Computed values

a hybrid's calculation of manganese's light (HSE06 ΔSCF on r2SCAN+U's structure, scaled to measurement) run on monoclinic CaSr₂TeO₆ (P2₁/c) finished: emission energy E_em of Mn²⁺ = 2.277 eV